[PBE0] KNi₂IO₆ [R3, no. 146] (remark: not the ground state): largest spin moment on one atom = 1.777 μB
[HISS] K₂MoCl₄Br₂ [I4/mmm, no. 139]: largest spin moment on one atom = 1.548 μB
[DFT (r2SCAN)] BaCr2O5 [Pmmn], +4.5% uniaxial strain along [001] (remark: doubtful: the result may have an error that comes from the set-up or the analysis): largest spin moment on one atom = 1.602 μB
[hybrid DFT (HSE06)] CaFeO2Cl [C2/m], (100) surface, 4.7 Å film (remark: not the ground state): largest spin moment on one atom = 2.541 μB
[DFT (PBEsol)] Ba2MnAs2O8 [P-1]: largest spin moment on one atom = 4.140 μB
[hybrid DFT (HSE06)] LiFeCl₄ [I-4, no. 82], (100) slab, 11.1 Å film: largest spin moment on one atom = 3.864 μB
[HSEsol] VPt2Te6 [P-3m1]: largest spin moment on one atom = 2.028 μB
[rSCAN] VTlF₃ [Pm-3m, no. 221]: largest spin moment on one atom = 2.587 μB
[BEEF-vdW] Cd₂FeHgTe₄ [Pmm2, no. 25], +1.5% uniaxial strain along [010]: largest spin moment on one atom = 3.215 μB
[DFT (PBEsol)] Ca₅VO₆ [C2/m, no. 12], -1% uniaxial strain along [010] (remark: not the ground state): largest spin moment on one atom = 2.241 μB, energy relative to the unstrained cell = 0.788 meV/atom, uniaxial stress, positive in tension = -1.998 GPa
[DFT (PBEsol)] Ba3Tb2O5Cl2 [I4/mmm], Lu substituting for Tb, 1 in 4 (remark: doubtful: the run may have ended in a false, metastable or unconverged electronic or spin state): largest spin moment on one atom = 5.779 μB
[WC] Rb₂NiF₄ [I4/mmm, no. 139], spins parallel: largest spin moment on one atom = 1.691 μB
[DFT (PBEsol)] Na₃VSe₄ [Imm2, no. 44], on the lattice of Ag3VSe4: largest spin moment on one atom = 0.181 μB
[r2SCAN+rVV10] NaAlVO4 [I-4]: largest spin moment on one atom = 0.919 μB
[PBEsol+SOC] CaCoOS [Cmc2₁, no. 36], +3% shear strain between [010] and [100]: largest spin moment on one atom = 2.052 μB, largest orbital moment on one atom, in size = 0.127 μB; vs experimental value: unstrained CaCoOS (P63mc): ordered moment 2.72 μB (for Co, 8 K, neutron powder diffraction)
[r2SCAN+rVV10] double perovskite Ca2FeOsO6 [P21/c] (remark: doubtful: the moment doesn't fit the electron count, so bands are partly filled on this k-mesh): largest spin moment on one atom = 4.024 μB